compound	symmetry	case	lab value	theory	remark	result
Rh3Ni3Ru2Al8	P4mm	-	-	r2SCAN+rVV10	-	average volume per atom 13 A^3/atom
tetragonal ScNbCoRu	P4mm	-	-	r2SCAN meta-GGA	-	product of resistivity and electron mean free path along the least favourable axis 18.3 ×10⁻¹⁶ Ω m²; current spin polarization 32 %
hexagonal LaPt₂In	P6₃/mmc	-	-	r2SCAN meta-GGA	metallic, and in good metals electrons carry most of the heat	Pugh ratio (K/G) 2.95; longitudinal elastic wave velocity (v_l) 3.56 km s⁻¹; shear wave velocity 1.72 km s⁻¹; average sound velocity 1.93 km s⁻¹; θ_Debye 205 K; minimum lattice contribution to the thermal conductivity 0.50 W/(m K)
trigonal HgZn₅S₃Se₃	P3m1	-	-	HSE06 hybrid DFT	-	minimum optical phonon frequency ω_min at the Γ point (imaginary modes negative) 26.81 cm⁻¹
monoclinic RbK₃Zn₂Sn₂	Pm	-	-	r2SCAN meta-GGA	-	energy separation ΔE to the next valence band 0.58 eV
monoclinic SrBiCuSe₃	P2₁/m	-	-	r2SCAN+SOC	The undoped crystal's own electrons and holes change the coefficient by 10 μV/K or more up to 10¹⁸ per cm³ at 300 K, up to 10¹⁹ at 600 K and up to 10²⁰ at 900 K, and the second set's often at heavier doping and lower temperature too. Those values, of which some even have their sign reversed, hang on the gap, and on giving electrons and holes the same relaxation time. r2SCAN usually makes a gap too narrow. HSE06 gives these bands a gap of 0.93 eV	undoped Seebeck coefficient along the best-conducting direction at 300 K -203 μV K⁻¹; undoped Seebeck coefficient along the best-conducting direction at 600 K -95 μV K⁻¹; undoped Seebeck coefficient along the best-conducting direction at 900 K -59 μV K⁻¹; thermopower S at 300 K (undoped, direction of second-highest electrical conductivity) -667 μV K⁻¹; thermopower S at 600 K (undoped, direction of second-highest electrical conductivity) -379 μV K⁻¹; thermopower S at 900 K (undoped, direction of second-highest electrical conductivity) -283 μV K⁻¹
Ti4CoBi2	I4/mcm	-	-	r2SCAN meta-GGA	-	d(log moment)/d(log volume) 5.15; inverse volume compressibility 85.3 GPa
tetragonal LaYAg₂Bi₄	P4mm	-	-	r2SCAN+rVV10	-	K_0 64 GPa
tungstenite (tungsten disulfide)	P6₃/mmc	carbon–oxygen defect pair (CS–OS)	-	HSE06 hybrid DFT	C_S–O_S(-1) has its parts in two layers	charge-state transition level (-2/-1) referenced to the VBM 1.47 eV; charge-state transition level (-2/-1) under the CBM 0.04 eV
orthorhombic ScPd₆Ga	Cmmm	-	-	r2SCAN meta-GGA	-	size of the Ga NMR quadrupolar coupling C_Q 8.96 MHz; max. NQR freq. (Ga) 5.11 MHz
MgZnCo4S8	F-43m	-2% biaxial strain in the (111) plane	-	Hartree-Fock	-	calculated energy band gap 9.1 eV
cubic Ta₂Ru₆B	Fm3̄m	-	-	r2SCAN meta-GGA	-	N(E_F) including spin-orbit coupling 0.63 per eV per atom; binding energy per atom relative to free atoms (SOC included) 6.80 eV atom⁻¹
La2O2(O2)	Immm	-	-	HSE06 hybrid DFT	-	calculated energy band gap 4.5 eV
SrTiF6	R-3m	-	-	r2SCAN meta-GGA	-	effective mass of electrons in the (001) plane 11 m₀; electron m* (∥ c) 13 m₀
2H-barium nickelate	-	nickel-site arsenic (AsNi), substitution level 1/6	-	r2SCAN meta-GGA	-	calculated maximum gap around the Fermi energy 1.357 eV; calculated energy gap between occupied and unoccupied states 0.000 eV
orthorhombic Ca₂AgSi₃	Fmmm	n-type carriers	-	HSE06+SOC	-	Seebeck coefficient (1e+18 cm⁻³ doping, 900 K) -10 μV K⁻¹; Seebeck coefficient (1e+19 cm⁻³ doping, 900 K) -10 μV K⁻¹; Seebeck coefficient (1e+20 cm⁻³ doping, 900 K) -11 μV K⁻¹; Seebeck coefficient (1e+21 cm⁻³ doping, 900 K) -20 μV K⁻¹
tetragonal TiAl₃ (001)/monoclinic Ga₂O₃ (100) contact	-	-	-	r2SCAN+rVV10 with HSE06 band edges	this method failed a lab check: a barrier's change between two metals on one substrate	φ_Bn 0.09 eV; φ_Bp 4.07 eV
tetragonal SrC2	I4/mmm	-	-	r2SCAN meta-GGA	-	conduction-band density-of-states effective mass 0.89 m₀; conduction band effective density of states N_c at 300 K 2.1e+19 per cm³; energy difference between the first and second conduction bands 4.32 eV; hole mass 3.1 m₀; hole DOS mass m_dh 5.1 m₀; effective valence band density of states (300 K) 2.9e+20 per cm³
hexagonal NdPdTl	P6̄2m	-	-	r2SCAN meta-GGA	-	reflectance trough wavelength 520 nm; R at the reflectance dip 47 %
monoclinic SiC (silicon carbide)	C2/m	-	SiC (24-layer polytype, R3m): volume 10.37 Å³/atom (diffraction)	PET-MAD-S 1.6 (machine-learned potential)	-	average volume per atom 11 A^3/atom
tetragonal BaSr₃Sb₂O	I4mm	temperature: 600 K	-	r2SCAN+rVV10	-	Λ_median of heat-carrying phonons 12 nm; median group speed of heat-conducting phonon modes 2.1 km s⁻¹; thermal-conductivity-weighted median phonon lifetime 5.2 ps
Sc3In3GaN7	R3m	+1% biaxial strain in the (0001) plane	-	DFT (PBEsol)	-	strain energy per atom 3.155 meV atom⁻¹; half-trace of the in-plane stress tensor (compression negative) 4.324 GPa
Ti2FeIr	P4/mmm	-	-	r2SCAN meta-GGA	-	local magnetic moment on Ti -0.45 μ_B; local magnetic moment on Fe 2.03 μ_B; local magnetic moment on Ir 0.18 μ_B
tetragonal Tc₃P	I4̄2m	-	-	r2SCAN meta-GGA	-	N(E_F) 0.64 per eV per atom